Simulation summary

Q: What does Boltzmann equation in r2SCAN+rVV10 give for Ba2IP7 (#11)?
A: The lattice thermal conductivity (κxx + κyy + κzz)/3 at 300 K (r2SCAN, BTE) is 1.39 W/m-K.

Q: What does Boltzmann equation in r2SCAN+rVV10 give for As2K3Na3 (#11) (temperature: 300)?
A: The lattice thermal conductivity (κxx + κyy + κzz)/3 at 300 K (r2SCAN, BTE) is 0.76 W/m-K.

Task: estimate the Boltzmann equation in r2SCAN+rVV10 result for S3Ti (#11).
Answer: lattice thermal conductivity (κxx + κyy + κzz)/3 at 300 K (r2SCAN, BTE) 8.52 W/m-K, lowest directional κL at 300 K (r2SCAN, phonon BTE) 1.71 W/m-K, ratio of coherence conductivity κc to total lattice thermal conductivity κL at 300 K (BTE with the r2SCAN functional) 2 %, mean relative phonon linewidth at 300 K (dispersion-corrected r2SCAN) 2.4 % and ratio of the largest to the smallest principal lattice thermal conductivity at 300 K in r2SCAN with van der Waals interactions 9.4
When it is measured, the thermal conductivity is 3.7 W/(m K) (polycrystal, 95% dense, 325 K, laser flash diffusivity).

Q: What does Boltzmann equation in r2SCAN give for BiO3Sb (#33) (temperature: 300)?
A: The lattice thermal conductivity (κxx + κyy + κzz)/3 at 300 K (r2SCAN, BTE) is 1.13 W/m-K.

Q: What does Boltzmann equation in r2SCAN+rVV10 give for ClDyO (#129) (temperature: 300)?
A: The lattice thermal conductivity (κxx + κyy + κzz)/3 at 300 K (r2SCAN, BTE) is 6.40 W/m-K, the lowest directional κL at 300 K (r2SCAN, phonon BTE) is 1.89 W/m-K, the ratio of the largest to the smallest principal lattice thermal conductivity at 300 K in r2SCAN with van der Waals interactions is 4.6, the mean relative phonon linewidth at 300 K (dispersion-corrected r2SCAN) is 1.9 % and the ratio of coherence conductivity κc to total lattice thermal conductivity κL at 300 K (BTE with the r2SCAN functional) is 2 %.

Q: What does Boltzmann equation in r2SCAN+D4 give for HfS3 (#11) (temperature: 300)?
A: The lattice thermal conductivity (κxx + κyy + κzz)/3 at 300 K (r2SCAN, BTE) is 12.58 W/m-K.

Task: estimate the Boltzmann equation in r2SCAN result for Co9Na3O18Y2 (#12) (temperature: 300).
Answer: lattice thermal conductivity (κxx + κyy + κzz)/3 at 300 K (r2SCAN, BTE) 23.46 W/m-K, lattice thermal conductivity along the least conductive direction at 300 K (r2SCAN) 7.91 W/m-K, ratio of the largest to the smallest principal lattice thermal conductivity at 300 K calculated with r2SCAN 4.2, mode-averaged phonon linewidth normalized by frequency at 300 K with the r2SCAN meta-GGA 0.6 % and ratio of coherence conductivity κc to total lattice thermal conductivity κL at 300 K (BTE with the r2SCAN functional) 3 %

Task: estimate the Boltzmann equation in r2SCAN+U result for Co2NiO6Sr (#12) (temperature: 300).
Answer: lattice thermal conductivity (κxx + κyy + κzz)/3 at 300 K (r2SCAN, BTE) 32.65 W/m-K

Q: What does Boltzmann equation in r2SCAN give for Ba2O6SrTe (#12) (temperature: 300)?
A: The lattice thermal conductivity (κxx + κyy + κzz)/3 at 300 K (r2SCAN, BTE) is 1.01 W/m-K, the lowest directional κL at 300 K (r2SCAN, phonon BTE) is 0.96 W/m-K, the highest-to-lowest directional ratio of lattice thermal conductivity κl at 300 K obtained by solving the BTE with r2SCAN force constants is 1.07, the mode-averaged phonon linewidth normalized by frequency at 300 K with the r2SCAN meta-GGA is 6.9 % and the wave-like tunneling fraction of the lattice thermal conductivity at 300 K calculated with r2SCAN is 30 %.

Task: estimate the Boltzmann equation in r2SCAN result for ZnBe2N2 (I4/mmm) (temperature: 300).
Answer: lattice thermal conductivity (κxx + κyy + κzz)/3 at 300 K (r2SCAN, BTE) 65.06 W/m-K

Task: estimate the Boltzmann equation in r2SCAN result for Cu2Li3N3Sr2 (#65) (temperature: 300).
Answer: lattice thermal conductivity (κxx + κyy + κzz)/3 at 300 K (r2SCAN, BTE) 8.44 W/m-K, lattice thermal conductivity along the least conductive direction at 300 K (r2SCAN) 2.57 W/m-K, ratio of the largest to the smallest principal lattice thermal conductivity at 300 K calculated with r2SCAN 6.0, mode-averaged phonon linewidth normalized by frequency at 300 K with the r2SCAN meta-GGA 2.7 % and ratio of coherence conductivity κc to total lattice thermal conductivity κL at 300 K (BTE with the r2SCAN functional) 4 %

Q: What does Boltzmann equation in r2SCAN+U give for AuCo2NaO4 (#187) (temperature: 300)?
A: The lattice thermal conductivity (κxx + κyy + κzz)/3 at 300 K (r2SCAN, BTE) is 38.01 W/m-K.

Task: estimate the Boltzmann equation in r2SCAN result for KGaSnO4 (P21/m) (temperature: 300).
Answer: lattice thermal conductivity (κxx + κyy + κzz)/3 at 300 K (r2SCAN, BTE) 5.24 W/m-K, lattice thermal conductivity along the least conductive direction at 300 K (r2SCAN) 2.33 W/m-K, ratio of the largest to the smallest principal lattice thermal conductivity at 300 K calculated with r2SCAN 2.9, mode-averaged phonon linewidth normalized by frequency at 300 K with the r2SCAN meta-GGA 2.5 % and ratio of coherence conductivity κc to total lattice thermal conductivity κL at 300 K (BTE with the r2SCAN functional) 6 %

Q: What does Boltzmann equation in r2SCAN give for CeNiPb (#216) (temperature: 300)?
A: The lattice thermal conductivity (κxx + κyy + κzz)/3 at 300 K (r2SCAN, BTE) is 7.31 W/m-K.

Q: What does Boltzmann equation in r2SCAN give for Pb3S7SiSn (#173) (temperature: 300)?
A: The lattice thermal conductivity (κxx + κyy + κzz)/3 at 300 K (r2SCAN, BTE) is 0.50 W/m-K, the lowest directional κL at 300 K (r2SCAN, phonon BTE) is 0.38 W/m-K, the highest-to-lowest directional ratio of lattice thermal conductivity κl at 300 K obtained by solving the BTE with r2SCAN force constants is 1.98, the mean relative phonon linewidth at 300 K (BTE, r2SCAN) is 6.6 % and the ratio of coherence conductivity κc to total lattice thermal conductivity κL at 300 K (BTE with the r2SCAN functional) is 49 %.

Task: estimate the Boltzmann equation in r2SCAN result for BiAuO3 (Pnma) (temperature: 300).
Answer: lattice thermal conductivity (κxx + κyy + κzz)/3 at 300 K (r2SCAN, BTE) 4.69 W/m-K

Task: estimate the Boltzmann equation in r2SCAN result for La3BN3F3 (P63/m) (temperature: 300).
Answer: lattice thermal conductivity (κxx + κyy + κzz)/3 at 300 K (r2SCAN, BTE) 5.03 W/m-K